tetragonal BaGa2Se4 (space group I422, #97), element: Ba; PBEsol, harmonic; ratio of the lowest phonon gap's upper edge to its lower (1 if there is no gap) by PBEsol 1.15; zero-point energy by PBEsol 25.6 meV per atom; vibrational entropy at 298 K by PBEsol 281.4 J/(mol K); harmonic heat capacity at 298 K by PBEsol 166.6 J/(mol K); mean frequency of Ba's vibrations by PBEsol 78 cm⁻¹; root-mean-square displacement of Ba along one axis at 298 K by PBEsol 0.127 Å
monoclinic CaSb2 (space group P2_1/m, #11); PBEsol with the coupling to phonons; Sommerfeld coefficient γ 2.87 mJ/(mol K²); vs expt.: Sommerfeld coefficient 1.779 mJ/(mol K²) (from 0.55 to 4 K, by heat capacity, on a single crystal)
orthorhombic NaBF4 (space group Pmn2_1, #31); a learned potential, harmonic, at constant volume, on a structure that the potential relaxed and DFT didn't; harmonic heat capacity at 298 K by a learned potential 105.6 J/(mol K); vs expt.: NaBF4 (Cmcm): heat capacity 120.3 J/(mol K) (298.15 K, evaluated compilation)
skutterudite IrP3; PBEsol, quasi-harmonic to first order, at constant pressure, with the electrons' part, if any; heat capacity at constant pressure at 300 K by PBEsol 82.0 J/(mol K)
orthorhombic Rb2NaAs (space group Cmcm, #63), element: Na; PBEsol, harmonic, at constant volume; harmonic heat capacity at 298 K by PBEsol 98.0 J/(mol K)
Ca3NGe (space group Pm-3m); PET-OMAD-S (machine-learned potential); lowest optical phonon at the zone centre (negative if imaginary) 116.4 cm⁻¹; mean linear thermal expansion coefficient at 300 K 12.55 10⁻⁶/K; mean Grüneisen parameter at 300 K 1.249; heat capacity at constant pressure at 300 K 115.55 J/(mol K); entropy at 298.15 K 157.10 J/(mol K)
tetragonal NaRhGe (space group P4/nmm, #129), element: Rh; PBEsol, harmonic, at constant volume; harmonic heat capacity at 298 K by PBEsol 70.5 J/(mol K)
Mg3ZnSe4 (space group P-43m); PET-OMAD-S (machine-learned potential); mean linear thermal expansion coefficient at 300 K 5.416 10⁻⁶/K; mean Grüneisen parameter at 300 K 0.523; heat capacity at constant pressure at 300 K 186.16 J/(mol K); entropy at 298.15 K 278.48 J/(mol K)
half-Heusler ZrRuSb; GGA-PBEsol; lowest optical phonon at the zone centre (negative if imaginary) 160.3 cm⁻¹; mean linear thermal expansion coefficient at 300 K 7.589 10⁻⁶/K; mean Grüneisen parameter at 300 K 1.724; heat capacity at constant pressure at 300 K 74.91 J/(mol K); entropy at 298.15 K 108.21 J/(mol K)
orthorhombic Zr3N2 (space group Fddd, #70); PBEsol, quasi-harmonic to first order, at constant pressure, with the electrons' part, if any; heat capacity at constant pressure at 300 K by PBEsol 103.5 J/(mol K)
tetragonal LaB2C2 (space group I4/mcm, #140); r2SCAN, quasi-harmonic to first order, at constant pressure; heat capacity at constant pressure at 300 K by r2SCAN 73.0 J/(mol K)
rhombohedral RhAl (space group R-3m, #166); GGA-PBEsol; mean linear thermal expansion coefficient at 300 K 8.684 10⁻⁶/K; mean Grüneisen parameter at 300 K 1.963; heat capacity at constant pressure at 300 K 45.46 J/(mol K); entropy at 298.15 K 50.62 J/(mol K)
rhombohedral CoAl (space group R-3m, #166); PET-OMAD-S (machine-learned potential); mean linear thermal expansion coefficient at 300 K 9.593 10⁻⁶/K; mean Grüneisen parameter at 300 K 1.636; heat capacity at constant pressure at 300 K 43.46 J/(mol K); entropy at 298.15 K 42.36 J/(mol K); vs expt.: CoAl (cubic, Pm-3m): standard entropy 54.4 J/(mol K) (298 K)
monoclinic Pb2SnF6 (space group P2/c, #13); a learned potential, harmonic, on a structure that the potential relaxed and DFT didn't; ratio of the lowest phonon gap's upper edge to its lower (1 if there is no gap) by a learned potential 1.02; zero-point energy by a learned potential 32.0 meV per atom; vibrational entropy at 298 K by a learned potential 321.3 J/(mol K)
hexagonal close-packed Tc; PET-OMAD-S (machine-learned potential); lowest optical phonon at the zone centre (negative if imaginary) 129.4 cm⁻¹; mean linear thermal expansion coefficient at 300 K 8.309 10⁻⁶/K; thermal expansion coefficient across the c axis at 300 K 8.945 10⁻⁶/K; thermal expansion coefficient along the c axis at 300 K 7.036 10⁻⁶/K; mean Grüneisen parameter at 300 K 2.452; heat capacity at constant pressure at 300 K 24.07 J/(mol K); vs expt.: linear thermal expansion coefficient 8.06 10⁻⁶/K (hcp), linear thermal expansion coefficient 7.06 10⁻⁶/K (hcp, along c), heat capacity 23.8 J/(mol K) (hcp)
tetragonal Ti4N5 (space group I4/m, #87); a learned potential, harmonic, on a structure that the potential relaxed and DFT didn't; ratio of the lowest phonon gap's upper edge to its lower (1 if there is no gap) by a learned potential 1; zero-point energy by a learned potential 77.0 meV per atom; vibrational entropy at 298 K by a learned potential 130.5 J/(mol K)